DFT results

HSE predicts that VOF2 (P1, no. 1) has a calculated smallest valence-to-conduction band separation at the same k-point of 2.50 eV. HSE gives ZnSe a calculated smallest valence-to-conduction band separation at the same k-point of 2.48 eV and a calculated band gap including spin-orbit coupling of 2.34 eV. When it is measured, the band gap is 2.8 eV (bulk) and the band gap is 2.67 eV (cubic, 300 K). HSE gives C14H19N3O3 (P-1, no. 2) a calculated smallest valence-to-conduction band separation at the same k-point of 4.29 eV and a calculated band gap including spin-orbit coupling of 4.26 eV. HSE predicts that Ni3Fe(PO4)4 (Pm, no. 6) has a calculated smallest valence-to-conduction band separation at the same k-point of 0.49 eV. r²SCAN gives 6H-LiBa3Ir2O9 a calculated smallest valence-to-conduction band separation at the same k-point of 0.21 eV. HSE gives Rb2GaTiCl6 (C2/m) a calculated smallest valence-to-conduction band separation at the same k-point of 2.79 eV. HSE predicts that Cu2MoO5 (C2/m, no. 12) has a calculated smallest valence-to-conduction band separation at the same k-point of 3.17 eV. r²SCAN gives Ca2RuO5 (I4/mmm, no. 139) a calculated smallest valence-to-conduction band separation at the same k-point of 0.33 eV. HSE06 with spin-orbit coupling predicts that tetragonal AgInS2 (single point on the r2SCAN geometry) has a calculated smallest valence-to-conduction band separation at the same k-point of 1.46 eV. When it is measured, the band gap is 1.9 eV (chalcopyrite, direct, at unspecified low temperature, electroreflectance). HSE gives MoO3 (Pbcn) a calculated smallest valence-to-conduction band separation at the same k-point of 2.69 eV and a theoretical density of 4.24 g cm⁻³. As measured, MoO3 (orthorhombic alpha-MoO3, Pnma) has a smallest direct gap of 3.2 eV (nanostructure, diffuse reflectance spectroscopy). As measured, MoO3 (rhombic, Pnma) has a density of 4.7 g/cm³. HSE predicts that Tl2MnBr5 (Cm) has a calculated smallest valence-to-conduction band separation at the same k-point of 1.33 eV and a calculated band gap including spin-orbit coupling of 1.16 eV. r²SCAN+U predicts that RbNaNpCl6 (P-31c, no. 163) has a calculated smallest valence-to-conduction band separation at the same k-point of 2.50 eV and a calculated band gap including spin-orbit coupling of 2.28 eV. HSE predicts that Hg2SnSiP4 (I-42m, no. 121) has a calculated smallest valence-to-conduction band separation at the same k-point of 0.53 eV, a calculated band gap including spin-orbit coupling of 0.51 eV, a theoretical density of 6.03 g cm⁻³ and an E_compound − E_competing phases of 51 meV/atom. HSE gives CsTbSe4 (P4/nbm) (remark: 4f levels left out) a calculated smallest valence-to-conduction band separation at the same k-point of 1.94 eV. HSE gives RbAuZrTe3 (P21/m, no. 11) a calculated smallest valence-to-conduction band separation at the same k-point of 0.59 eV, a calculated band gap including spin-orbit coupling of 0.36 eV and a calculated minimum direct band gap with spin-orbit coupling of 0.49 eV. r²SCAN+rVV10 gives RbCd2InBr6 (C2/c) a calculated smallest valence-to-conduction band separation at the same k-point of 2.42 eV. HSE predicts that TlSnBrF2 (P21/m, no. 11) has a calculated smallest valence-to-conduction band separation at the same k-point of 3.59 eV, a calculated band gap including spin-orbit coupling of 3.28 eV and a calculated minimum direct band gap with spin-orbit coupling of 3.43 eV. HSE predicts that LiV4S8 (C2/m, no. 12) has a calculated smallest valence-to-conduction band separation at the same k-point of 0.47 eV. HSE predicts that CaTaAsO6 (P-31c, no. 163) has a calculated smallest valence-to-conduction band separation at the same k-point of 4.59 eV, a calculated band gap including spin-orbit coupling of 4.54 eV and a calculated minimum direct band gap with spin-orbit coupling of 4.54 eV. HSE predicts that KInZrF6 (P-31c, no. 163) has a calculated smallest valence-to-conduction band separation at the same k-point of 4.31 eV and a calculated band gap including spin-orbit coupling of 4.29 eV. HSE predicts that C12H9Br3N2Zn (P-1, no. 2) has a calculated smallest valence-to-conduction band separation at the same k-point of 2.78 eV and a calculated band gap including spin-orbit coupling of 2.74 eV. HSE gives GdAl(BO3)2 (Ibam, no. 72) a calculated smallest valence-to-conduction band separation at the same k-point of 6.46 eV. HSE predicts that AgPuF6 (P-31c) has a calculated smallest valence-to-conduction band separation at the same k-point of 1.68 eV. HSEsol gives MgSi2B12 (Pbam, no. 55) a calculated smallest valence-to-conduction band separation at the same k-point of 2.57 eV, a theoretical density of 2.51 g cm⁻³ and an E_compound − E_competing phases of 26 meV/atom.